DFT results

formula; space group; system; method; remark; result; measured
orthorhombic Ba₂ZnF₆; Cmce; -; r2SCAN; -; "shear elastic modulus 29.5 GPa; modulus of elasticity in tension 77.6 GPa; ν 0.32; mass density 5.56 g/cm³; K 70.1 GPa; universal anisotropy index A^U 0.37"; -
orthorhombic Au₂InSn; Pmmn; started as P21/m; MACE-MPA-0 (machine-learned potential); -; volume 23.6 Å3/atom; -
triclinic Fe₇Ti₃O₁₅; P-1; -; r2SCAN+U; the magnetic order is undecided; "maximum magnetic moment on an individual atom 3.90 μ_B; saturation magnetization 0.18 T; ferromagnetic stabilization energy relative to the lowest competing magnetic order -143 meV per magnetic atom"; -
trigonal ZrMnSb₂; P-3m1; -; r2SCAN; -; "absorption cross section per unit volume of a small sphere in water from 400 to 700 nm 15 μm²/μm³; absorption cross section per unit volume of a small sphere in water from 700 to 1350 nm 6.8 μm²/μm³"; -
orthorhombic Co₅Ni₇; Cmmm; -; r2SCAN; -; "saturation magnetization 1.31 T; degree of spin polarisation at the Fermi energy -67 %"; -
β-KBiSe₂; -; on the r2SCAN+rVV10 structure; G0W0@PBE; -; calculated direct band gap 2.18 eV; KBiSe2 (alloy, Fm-3m): band gap 0.84 eV (diffuse reflectance)
monoclinic Ta₆Mo₃Ir; P2₁/m; -; r2SCAN; -; DOS at EF with SOC 0.51 per eV per atom; -
Cs3Ag2HP4O14; P-1; -; r2SCAN; -; ΔEf -1.99 eV/atom; -
tetragonal CdPbSb₂; I-42d; -; PBEsol; -; wavenumber of the lowest-lying optical phonon at the Brillouin zone centre (negative if imaginary) 26.61 cm^-1; -
tetragonal BaZnPF; P4/nmm; O dopant on a P site (O_P), in the growth that favours it most; r2SCAN with HSE06 band edges; -; "ΔEf(q = +1) with the Fermi energy at the VBM 1.04 eV; ΔEf(q = 0) with the Fermi energy at the VBM 2.25 eV; ΔEf(q = -1) with the Fermi energy at the VBM 3.61 eV"; -
orthorhombic PuMnAl₂; Cmcm; -; r2SCAN; -; compression modulus 74 GPa; -
cubic BAs; F-43m; Ge on As's site, in the growth that favours it most; r2SCAN with HSE06 band edges; -; "ΔEf(q = 0) with the Fermi energy at the VBM 1.73 eV; ΔEf(q = -1) with the Fermi energy at the VBM 1.80 eV"; -
Cd3Mg2S3Se2; R3m; -; r2SCAN; -; "mass density 4.140 g/cm³; mean nearest-neighbour distance 2.509 Å; lattice constant a 4.178 Å; lattice constant c 50.94 Å; Mg-site bond length averaged over the 4 nearest neighbours 2.531 Å"; -
orthorhombic ScWO₄(111) surface; Cmmm; 2 O termination above ScW; r2SCAN+U; -; magnetization integrated within the sphere around each topmost W atom 0.34 μ_B; -
monoclinic CsNa₂Be₆(BO₃)₅; C2; -; GW (G0W0@r2SCAN); -; "calculated direct band gap 7.87 eV; renormalisation factor Z at the valence-band maximum 0.81; quasiparticle residue at the bottom of the conduction band 0.89; calculated band gap in the presence of spin-orbit coupling 7.87 eV; calculated direct band gap with SOC 7.87 eV"; -
crystalline Al on amorphous HfO2 with 2 O/nm² between them; -; -; r2SCAN; a learned potential made the glass; "vacuum WF of the gate electrode with the dielectric removed 4.395 eV; unrelaxed W_sep 2.860 J/m^2"; -
tetragonal CaRhGa₃; I4mm; -; r2SCAN; -; "Fermi-level DOS projected onto Ca 3d orbitals (per eV per Ca atom) 0.38; Fermi-level DOS projected onto Rh 4d orbitals (per eV per Rh atom) 0.66; Fermi-level DOS projected onto Ga 4s orbitals (per eV per Ga atom) 0.051; Fermi-level DOS projected onto Ga 4p orbitals (per eV per Ga atom) 0.42"; -
orthorhombic NbIrAgPt; Pmmm; -; HSE06; -; calculated VBM–CBM gap 0.00 eV; -
Ti2PtPdGa2; P-6m2; -; PET-OMAD-S (machine-learned potential); -; wavenumber of the lowest-lying optical phonon at the Brillouin zone centre (negative if imaginary) 71.82 cm^-1; -
tetragonal La₄Ni₃Sb₈; I-42m; -; r2SCAN+rVV10; -; mass density 7.35 g/cm³; -
NbIrIn; P-62m; -; r2SCAN; -; "Vzz(Nb) 7.53 ×10²¹ V/m²; ηQ(Nb) 0.84; abs(CQ) for Nb 58.3 MHz; frequency of the uppermost Nb NQR line 9.14 MHz; Vzz(In) 11.8 ×10²¹ V/m²; ηQ(In) 0.03"; -
rhombohedral Ca₄PuH₁₀; R-3m; -; r2SCAN; -; "perceptual lightness L* 39; CIE a* 0.00; CIELAB b* -1; chroma C* 1"; -
BaSrAlRuO6; F-43m; (110) surface; r2SCAN; may be polar; surface energy γ 2.48 J/m^2; -
BiSb3SSeTe4; Cm; -; HSE06+D3(BJ); doubtful: it includes the strain energy of another functional's geometry; formation energy referenced to the Cm phases of Sb₄SSeTe₄ and Bi₄SSeTe₄ 6.509 meV per atom; -